Computed values

[r2SCAN, with faces that a learned potential relaxed and DFT didn't] Li10Ba2Cu19 (space group P-6m2): formation energy of a 5 nm particle, from slabs that a learned potential relaxed and DFT didn't = 0.090 eV per atom
[r2SCAN+rVV10 with HSE06 band edges] SrAu2S2 (space group I41/amd, tetragonal), La atom occupying a Sr lattice site, under the most favorable growth conditions for the defect (remark: further charges may be stable): formation energy with Fermi level in mid gap = 1.03 eV
[r2SCAN+D3(BJ)] C2MgN2S2 (space group P21/c) (remark: without LO-TO splitting): highest zone-center phonon frequency = 2179 cm⁻¹
[HSE06] Tl4V2O7 (space group P-3m1): calculated band gap = 3.25 eV
[r2SCAN+SOC] Cu2HfSeS2 (space group C2/m), holes (remark: The undoped crystal's own electrons and holes change the coefficient by 10 μV/K or more up to 10¹⁹ per cm³ at 900 K, and the second set's often at heavier doping and lower temperature too. Those values hang on the gap, and on giving electrons and holes the same relaxation time. r2SCAN usually makes a gap too narrow): highest power factor over relaxation time (with a coefficient of at least 100 microvolt per K, 300 K) = 8.9 ×10¹⁰ W/(m K² s)
[r2SCAN+rVV10] TiVS4 (space group C2/m, monoclinic): volume = 18.4 Å³ per atom
[LMBJ] ordered Cd0.5Zn0.5Se (space group Pmc21, orthorhombic): mean electron effective mass = 0.18 electron masses
[r2SCAN+U] BaFeIrO6 (space group P312, trigonal): field gradient Vzz (O) = 7.86 ×10²¹ V/m², field gradient's asymmetry (O) = 0.09, quadrupole coupling size (O) = 4.87 MHz, highest NQR line (O) = 1.46 MHz
[r2SCAN+rVV10] CeTe2 (cerium ditelluride) (space group Immm, orthorhombic): calculated band gap with spin-orbit coupling = 0.00 eV
[r2SCAN] Nb7Ru (space group I4/mmm, tetragonal): reflectance (450 nm) = 60 %, reflectance (550 nm) = 63 %, reflectance (633 nm) = 64 %, reflectance (650 nm) = 64 %
[r2SCAN] B7N3P3As (space group Imm2, orthorhombic), +0.8% uniaxial deformation along [001]: lattice constant a = 2.970 Å, lattice constant b = 2.978 Å, lattice constant c = 29.60 Å, density = 3.622 g/cm³, mean distance to the nearest neighbour = 1.795 Å, shortest distance from B to its first shell of neighbours = 1.700 Å
[r2SCAN] Ge7C3 (space group Imm2, orthorhombic): lowest optical phonon at the zone centre (negative if imaginary) = 65.88 cm⁻¹
[r2SCAN] Pd2CuAu2 (space group C2/m, monoclinic): absorption of a small sphere in water (400 to 700 nm) = 20 μm²/μm³, absorption of a small sphere in water (700 to 1350 nm) = 4.8 μm²/μm³
[r2SCAN] Ga2S3 (digallium trisulfide) (space group Imm2, orthorhombic) (remark: without LO-TO splitting): highest zone-center phonon frequency = 406 cm⁻¹ [expt.: Ga2S3 (Cc): highest zone-centre phonon 411 cm⁻¹ (powder, infrared spectroscopy)]
[HSE06+SOC] InGaAs (In content 68.75%)–AlAsSb (Sb content 18.75%) heterointerface (substrate: InP(001)): electron barrier from the first layer into the second = 0.761 eV, hole barrier from the first layer into the second = 0.253 eV, calculated first layer's gap = 0.477 eV, calculated second layer's gap = 1.491 eV
[r2SCAN] ScAlSi (space group Pnma, orthorhombic): field gradient Vzz (Sc) = -1.23 ×10²¹ V/m², field gradient's asymmetry (Sc) = 0.05, quadrupole coupling size (Sc) = 6.55 MHz, highest NQR line (Sc) = 1.40 MHz, field gradient Vzz (Al) = 1.00 ×10²¹ V/m², field gradient's asymmetry (Al) = 0.64